pyrochlore Mn₂O₇Sb₂ by HSE06 → calculated minimum vertical gap between the valence and conduction bands 1.76 eV, calculated band gap in the presence of spin-orbit coupling 1.69 eV
Al5As4P in P21 by r2SCAN+rVV10 → calculated minimum vertical gap between the valence and conduction bands 2.41 eV
eulytite (Bi₄O₁₂Si₃) by HSE06 → calculated minimum vertical gap between the valence and conduction bands 5.40 eV [measured: optical gap = 4.35 eV (single crystal, transmission cut-off wavelength)]
GeLi₈O₆ in #185 by HSE06 → calculated minimum vertical gap between the valence and conduction bands 5.50 eV, calculated band gap in the presence of spin-orbit coupling 5.49 eV
AsGeNaSe₃ in #11 by HSE06 → calculated minimum vertical gap between the valence and conduction bands 1.39 eV, calculated band gap in the presence of spin-orbit coupling 1.20 eV
Li2O2 in R3m by HSE06 → calculated minimum vertical gap between the valence and conduction bands 4.18 eV, calculated band gap in the presence of spin-orbit coupling 4.16 eV [measured: Li2O2 (P63/mmc): optical gap = 3.0 eV (powder, 295 K, UV/Vis diffuse reflectance)]
B₂S₄Sr in #87 by HSE06 → calculated minimum vertical gap between the valence and conduction bands 3.84 eV, calculated band gap in the presence of spin-orbit coupling 3.80 eV
C7H6Cl4N2O2 in Cc by r2SCAN+rVV10 → calculated minimum vertical gap between the valence and conduction bands 2.97 eV
BaHgP2O7 in P-1 by HSE06 → calculated minimum vertical gap between the valence and conduction bands 4.03 eV, calculated band gap in the presence of spin-orbit coupling 3.93 eV, calculated SOC-corrected minimum direct gap 3.97 eV
Cr₃NiO₆ in #146 by HSE06 → calculated minimum vertical gap between the valence and conduction bands 1.87 eV, D_calc 5.40 g cm⁻³, formation energy with respect to competing phases 37 meV per atom
Zn4Si2O7(OH)2·H2O in Imm2 by HSE06 → calculated minimum vertical gap between the valence and conduction bands 5.46 eV
Ag₂BaBr₄ in #122 by HSE06 → calculated minimum vertical gap between the valence and conduction bands 3.51 eV, calculated band gap in the presence of spin-orbit coupling 3.44 eV
GaMo₄S₈ in #216, with r2SCAN cell and atomic positions by LC-ωPBE → calculated minimum vertical gap between the valence and conduction bands 5.70 eV
CaF₉Fr₃Mn₂ in #164 by HSE06 → calculated minimum vertical gap between the valence and conduction bands 5.95 eV, calculated band gap in the presence of spin-orbit coupling 5.95 eV
CrO₄P in #62 by HSE06 → calculated minimum vertical gap between the valence and conduction bands 4.46 eV
Br₆CaCeK in #163 by HSE06 → calculated minimum vertical gap between the valence and conduction bands 4.83 eV
Ra₃S₇Zr₂ in #139 by HSE06 → calculated minimum vertical gap between the valence and conduction bands 1.60 eV, calculated band gap in the presence of spin-orbit coupling 1.37 eV, calculated SOC-corrected minimum direct gap 1.52 eV
AgAsSe₂ in #166 by r²SCAN → calculated minimum vertical gap between the valence and conduction bands 0.94 eV [measured: AgAsSe2 (rocksalt (B1), Fm-3m): band gap = 0.9 eV]
CsGaO₆Se₂ in #12 by r²SCAN → calculated minimum vertical gap between the valence and conduction bands 4.74 eV
ordered W₀.₂₅Mo₀.₇₅S₂ in #59 by HSE06+D3 → calculated minimum vertical gap between the valence and conduction bands 1.55 eV, D_calc 6.04 g cm⁻³, formation energy with respect to competing phases 0 meV per atom
O₆PtRhSb in #163 by r²SCAN → calculated minimum vertical gap between the valence and conduction bands 0.84 eV, calculated band gap in the presence of spin-orbit coupling 0.80 eV
C₁₀H₁₁AuIN₃ in #2 by HSE06 → calculated minimum vertical gap between the valence and conduction bands 3.30 eV, calculated band gap in the presence of spin-orbit coupling 3.12 eV, calculated SOC-corrected minimum direct gap 3.12 eV
PoRb₄Se in #123 by HSE06 → calculated minimum vertical gap between the valence and conduction bands 2.29 eV, calculated band gap in the presence of spin-orbit coupling 1.71 eV, calculated SOC-corrected minimum direct gap 1.71 eV
Br₇Li₂Pu₂ in #2 by r2SCAN+rVV10 → calculated minimum vertical gap between the valence and conduction bands 0.32 eV